[PBEsol+DMFT at 600 K, paramagnetic] monoclinic Ru₂O₅ (C2/c, No. 15), double counting: following, bands: pbesol, kelvin: 600: calculated paramagnetic-phase band gap from dynamical mean-field theory = 0.0 eV, correlation-induced mass enhancement calculated with DMFT = 1.32, linear specific-heat coefficient γ (DMFT, per f.u.) = 12.2 mJ/(mol K²), largest long-lived local moment of the paramagnet along a single axis from dynamical mean-field theory = 0.35 μB, largest equal-time local moment ⟨m_z²⟩^(1/2) from dynamical mean-field theory (DMFT) = 1.71 μB
[r2SCAN] ZrRuSi on top of ZnO(0001): areal energy density of the interface = -2.19 J m⁻²
[r2SCAN+rVV10 with HSE06 band edges] orthorhombic ZnTmCsSe₃ (Cmcm, No. 63), Cs-on-Tm antisite (CsTm) (remark: further charges may be stable): emission FWHM at 300 K for electron capture in charge state -1 = 0.43 eV
[r2SCAN] tetragonal PtIr₃La₂As₄ (P4̄m2, No. 115): nearest-neighbour Ir–As distance = 2.45 Å, nearest-neighbour Pt–As distance = 2.58 Å, nearest-neighbour La–As distance = 3.27 Å
[LDA] cubic NiInSb (F4̄3m, No. 216): ΔE_f = -0.1 eV/atom
[r2SCAN] orthorhombic In₄AuIrSr₂ (Amm2, No. 38): 11 component of the elastic stiffness tensor in Voigt notation = 87.4 GPa, 12 component of the elastic stiffness tensor in Voigt notation = 56.7 GPa, 13 component of the elastic stiffness tensor in Voigt notation = 30.1 GPa, 22 component of the elastic stiffness tensor in Voigt notation = 109 GPa, 23 component of the elastic stiffness tensor in Voigt notation = 41.1 GPa, 33 component of the elastic stiffness tensor in Voigt notation = 68.4 GPa
[r2SCAN+rVV10] monoclinic RuAgF₇ (P2₁/c, No. 14), Ag–Ru antisite pair, charge: 0: formation energy of a close antisite pair = 3.16 eV
[r2SCAN+rVV10] monoclinic PuLaBr₅ (P2₁/m, No. 11): spin splitting between the valence band edges = 3.01 eV, E_CBM(opposite spin) − E_CBM = 0.42 eV
[PBEsol] monoclinic Au₄Nb (C2/m, No. 12): average nearest-neighbor distance at the 12-coordinate Nb site = 2.873 Å
[r2SCAN+U] monoclinic cobalt nickel pyrophosphate (NiCoP₂O₇) (C2, No. 5): 11 component of the elastic stiffness tensor in Voigt notation = 249 GPa, 12 component of the elastic stiffness tensor in Voigt notation = 76.9 GPa, 13 component of the elastic stiffness tensor in Voigt notation = 106 GPa, 22 component of the elastic stiffness tensor in Voigt notation = 234 GPa, 23 component of the elastic stiffness tensor in Voigt notation = 133 GPa, 33 component of the elastic stiffness tensor in Voigt notation = 231 GPa
[r2SCAN] orthorhombic copper divanadate (Cu₂V₂O₇) (Fdd2, No. 43): V/N = 13 Å³/atom [measured: volume 12.71 Å³/atom (diffraction)]
[r2SCAN+SOC] Mn2NiRh9 (P4/mmm): spin magnetization μ₀M = 0.20 T
[r2SCAN+rVV10] orthorhombic Cs₂GeP₂ (Ibam, No. 72): theoretical density = 3.96 g/cm3
[r2SCAN+U] triclinic Fe₉O₁₀ (P1̄, No. 2): bulk modulus = 165 GPa
[r2SCAN+U] monoclinic TiGa₂F₈ (C2/m, No. 12): dE_g/dP = -35.2 meV/GPa, calculated volume deformation potential of the band gap a_V = 1.65 eV, calculated rate of change of the minimum vertical gap with the natural logarithm of volume = 1.72 eV, bulk modulus = 47.0 GPa
[r2SCAN+rVV10] monoclinic Sr₈P₅ (C2/m, No. 12): worst-axis resistivity scaling figure of merit ρ_0 × λ = 263 ×10⁻¹⁶ Ω m², spin polarisation of the current = 11 %
[r2SCAN+U+rVV10] CrAgCs₂Cl₆ double perovskite (Fm3̄m, No. 225): calculated minimum direct band gap = 2.32 eV
[r2SCAN] monoclinic BiPt₂BaAs (P2₁/m, No. 11): Bi 6p electron count per atom (filled states) = 3.4, occupied Bi 6p band center relative to the Fermi level = -3.32 eV, As 4s electron count per atom (filled states) = 1.7, occupied As 4s band center relative to the Fermi level = -11.58 eV, As 4p electron count per atom (filled states) = 3.8, occupied As 4p band center relative to the Fermi level = -3.83 eV
[r2SCAN] Ba2SmReO6 (Fm-3m), (110) surface, ending in 2 O over Ba2SmReO2: outward displacement of the outermost O atoms relative to the slab centre = -0.29 Å
[HSE06] monoclinic CaZn₂(AsO₄)₂·4H₂O (Pc, No. 7): calculated band-gap energy = 5.3 eV
[optPBE-vdW] orthorhombic NiHf₂Si₃ (Fmmm, No. 69): N(E) within ~0.4 eV of E_F = 0.276 states/eV per atom
[PET-OMat-S (machine-learned potential)] tetragonal Al₄Pd₅Zn (P4/mmm, No. 123): softest optical mode frequency at q = 0 (negative if unstable) = 58.72 1/cm
[r2SCAN+rVV10] monoclinic ThIn₂Cl₆ (P2₁/c, No. 14): hole mass 21° off [101] = 1.6 mₑ, hole effective mass along the b axis = 3.5 mₑ, hole mass 12° off [101̄] = 4.4 mₑ
[r2SCAN+rVV10] FrGdCdTe3 (Cmcm): E_hull = 0.0 meV atom⁻¹, theoretical density = 6.35 g/cm3, formation energy E_f calculated with spin–orbit coupling (SOC) = -1.270 eV/atom
[HSE06] monoclinic Al₂FeI₈ (C2/m, No. 12): calculated band-gap energy = 3.3 eV
[HSE06] orthorhombic CaN₂H₂₀B₄ (Aea2, No. 41): calculated band-gap energy = 7.1 eV
[r2SCAN+U+rVV10] monoclinic NbFe₂Br₈ (C2/m, No. 12): ΔE_f = -0.8 eV/atom
[r2SCAN] hexagonal NiZr₆Si₂ (P6̄2m, No. 189): spectral position of the reflectivity minimum = 620 nm, R_min at the reflectivity dip = 51 %
[r2SCAN] tetragonal NiYC (P4₂/mmc, No. 131): minimum over directions of the r2SCAN phonon-limited resistivity ρ at 300 K = 6.15 micro-ohm cm, r2SCAN electrical resistivity anisotropy ratio (max/min) = 16.22, Ziman resistivity ρ_e-ph at T = 77 K (r²SCAN) = 1.02 micro-ohm cm, r2SCAN phonon-limited TCR at 300 K = 0.417 % per K, Drude relaxation time at 300 K (r2SCAN) = 40.9 fs, r2SCAN plasma frequency = 3.66 eV
[r2SCAN] hexagonal ZnNaP (P6₃/mmc, No. 194): calculated minimum direct band gap = 1.64 eV
[r2SCAN+U] monoclinic Sr₃Co₂CmO₈ (Cm, No. 8): plasma frequency = 2.42 eV, √⟨v_F²⟩ = 7.16 ×10⁵ m/s, product of electrical resistivity ρ and carrier mean free path λ = 62.0 ×10⁻¹⁶ Ω m², min. plasma freq. = 0.51 eV, plasma frequency along the direction where it is highest = 3.00 eV, resistivity scaling figure of merit ρλ for the best axis = 41.0 ×10⁻¹⁶ Ω m²
[r2SCAN+U] orthorhombic Mn₂O₃F (Amm2, No. 38): 44 component of the elastic stiffness tensor in Voigt notation = 23.1 GPa, 55 component of the elastic stiffness tensor in Voigt notation = 53.2 GPa, 66 component of the elastic stiffness tensor in Voigt notation = 118 GPa